Computed values

We ran PBE+D3 on Tl4CdI6 (P4/mnc) and found that its volume is 36.6 Å³ per atom. Experimentally, it has a volume of 37.16 Å³/atom (293 K, diffraction). We ran r2SCAN meta-GGA on cubic PtYRa2O6 (Fm-3m, cubic) and found that its volume is 15.1 Å³ per atom. We ran r2SCAN+rVV10 on monoclinic Ga5P3Te3 (Pc, monoclinic) and found that its volume is 24.5 Å³ per atom. When tetragonal MoTiN (P4/nmm, tetragonal) is calculated with DFT (PBEsol), the volume is 11.6 Å³ per atom.